DFT results

Bi6MoO9Cl6 in #12 by hybrid DFT (HSE06) → calculated least direct gap 3.26 eV, calculated band gap with spin-orbit coupling 1.82 eV
Ca2Al2O5 in Ima2, Ag substituting for Al (4-fold site), 1 in 8 by DFT (PBEsol) (remark: doubtful) → net spin moment of the cell 0.193 μB, largest spin moment on one atom 0.030 μB
sulvanite Cu3NbS4 in P-43m by PBE+D3 → energy of formation -0.54 eV per atom
calcium metaniobate in #12 by DFT (PBEsol) → volume 13.6 Å³ per atom [observed: CaNb2O6 (Pbcn): volume 12.41 Å³/atom (diffraction)]
Ag16Mg7HgGe8O32 in #82 by DFT (r2SCAN) → density 5.94 g/cm³, energy above competing phases 51 meV/atom, cohesive energy 4.19 eV/atom
Ba2Mg4AlGe3 in #115 by DFT (r2SCAN) → density 4.08 g/cm³
FeC3O3S in P-1 by r2SCAN+rVV10 → energy above hull 300 meV/atom, cohesive energy 5.62 eV/atom, density 2.24 g/cm³
CaPdAg4 in #216 by SCAN+rVV10 → volume 18.7 Å³ per atom
Tl2MnF5·H2O in Cmcm by hybrid DFT (HSE06) → calculated least direct gap 3.38 eV, calculated band gap with spin-orbit coupling 3.36 eV
SiO2(100) (P4_12_12)/BaSe(100) interface by r2SCAN+rVV10 with HSE06 band edges → valence offset (film less substrate) -3.02 eV, conduction offset (film less substrate) 1.87 eV
(010) Cd2ZnS2Te surface in #44, 4.2 Å film by DFT (r2SCAN) → calculated band gap 1.71 eV
thenardite-type cadmium orthosilicate by DFT (PBE) → elastic constant C33 248 GPa, elastic constant C44 22.5 GPa, elastic constant C66 35.3 GPa
Cu2NiPbO4 in #10 by hybrid DFT (HSE06) (remark: not the ground state) → net moment 0.25 μB per atom
Lu2In in P63/mmc by r2SCAN, with independent particles → film's extinction coefficient k at 365 nm 2.18, film's refractive index n at 365 nm 2.40
ScLu5N6 in #12 by hybrid DFT (HSE06) → calculated band gap 0.76 eV
LiMgPtPb in #216 by DFT (PBEsol) → elastic constant C44 52.76 GPa, Poisson's ratio (Hill average) 0.332, longitudinal speed of sound in a polycrystal 3.471 km/s, transverse speed of sound in a polycrystal 1.742 km/s, elastic Debye temperature 223.2 K